DFT results

## ZrIrNiSi2 (#119)
HISS results
volume: 14.2 Å³ per atom

## chalcostibite copper antimony disulfide, ε_[100] = +1.2%, uniaxial
DFT (PBEsol) results
volume: 20.1 Å³ per atom
experimental value: unstrained CuSbS2 (Pnma): volume 20.70 Å³/atom (diffraction)

## HfZrGe2O8 (#82)
PET-OMAD-S (machine-learned potential) results
volume: 10.3 Å³ per atom

## Ni5Pt6Sn (#71)
r2SCAN meta-GGA results
volume: 13.8 Å³ per atom

## YCu2Sn2 (#12)
r2SCAN meta-GGA results
volume: 20.3 Å³ per atom

## Hf5ScRu4Ni2 (#139)
MACE-MPA-0 (machine-learned potential) results
volume: 16.7 Å³ per atom

## NaAgNpBr6 (P-31c)
r2SCAN+U results
volume: 31.4 Å³ per atom

## RbLiSO4 (F-43m)
vdW-DF2 results
volume: 16.9 Å³ per atom
experimental value: RbLiSO4 (P21/c): volume 15.01 Å³/atom (diffraction)

## La2GaN3 (C2/c)
r2SCANh results
volume: 15.5 Å³ per atom

## Ba4Sr8Ca (#166)
r2SCAN meta-GGA results
volume: 57.1 Å³ per atom

## MgZn2As2 (#164)
TM results
remark: doubtful: the cell isn't fully relaxed
volume: 18.5 Å³ per atom

## NbAs (niobium arsenide) (#109), (110) in-plane biaxial strain of -2%
DFT (PBEsol) results
volume: 16.7 Å³ per atom
experimental value: unstrained NbAs (I41md): volume 17.39 Å³/atom (diffraction)

## Y2Ir5SnSi2 (#127)
r2SCAN meta-GGA results
volume: 16.8 Å³ per atom

## YPd2Zn (#59)
r2SCAN meta-GGA results
volume: 17.9 Å³ per atom

## PdO2F2 (#2), under an applied pressure of 1 GPa
r2SCAN+D3(BJ) results
volume: 12.0 Å³ per atom

## AuNi5Sn2 (I4/mmm)
r2SCAN meta-GGA results
volume: 13.6 Å³ per atom